First-principles data

CuLa2Mg4Ni [Amm2] was studied in r²SCAN, where its mean Bader atomic volume of lanthanum equals 27.5 Å^3, its mean Bader atomic volume of magnesium equals 13.0 Å^3, its mean Bader atomic volume of nickel equals 38.5 Å^3 and its mean Bader atomic volume of copper equals 37.2 Å^3. Within r²SCAN, AuBa2In4Pt3 [P-4m2] is found to have a reflectance at 450 nm of 49 %, a reflectance at 550 nm of 63 %, a reflectance at 633 nm of 63 % and a reflectance at 650 nm of 63 %. Within HSE, CuF8Sb2 [C2/m] is found to have a calculated smallest direct gap of 3.59 eV and a calculated E_gap with SO coupling of 3.54 eV. O4W2Zn [Fd-3m] (under biaxial strain of -2.25% in the (111) plane) was studied in HSE, where its calculated electronic band gap equals 0.00 eV. Within r²SCAN, the (010) surface of NaBaMn4As4 [Cmmm] is found to have a γ_surf of 0.46 J/m^2. Within r²SCAN, MgPd2As [Cmcm] is found to have a worst-axis ρ0λ of 22.5 ×10⁻¹⁶ Ω m². Within r²SCAN, D0a MoNi3 is found to have an imaginary part of the interband dielectric function at 3 eV of 27 and an imaginary part of the interband dielectric function at 5 eV of 7.7. Within r2SCAN-L, CuGaI4 [I-4] (at 1.5 GPa) is found to have an atomic volume of 33.6 Å^3/atom. Measurements on CuGaI4 (I-4) at ambient pressure find a volume of 35.91 Å³/atom (diffraction).